DFT results

| Compound | Space group | experiment | Theory | Result |
|---|---|---|---|---|
| Cr | Im-3m | ordered moment = 0.6 μB (bcc, for Cr, maximum of spin density wave) | GGA-PBEsol | spin moment per Cr atom 0.00 Bohr magnetons |
| Cr2AlC MAX phase | P63/mmc | - | vdW-DF3-opt2 | spin moment per Cr atom 0.40 Bohr magnetons; spin moment per C atom 0.01 Bohr magnetons |
| Cr2SiO4 | Fddd | - | r²SCAN+rVV10 | spin moment per Cr atom 2.87 Bohr magnetons |
| CrOCl | Pmmn | - | r²SCAN+D3 | spin moment per Cr atom 2.44 Bohr magnetons |
| rhombohedral chromium(III) bromide | - | ordered moment = 2.83 μB (rhombohedral BiI3 type, for Cr, polarized neutron diffraction) | optB88-vdW | spin moment per Cr atom 2.81 Bohr magnetons |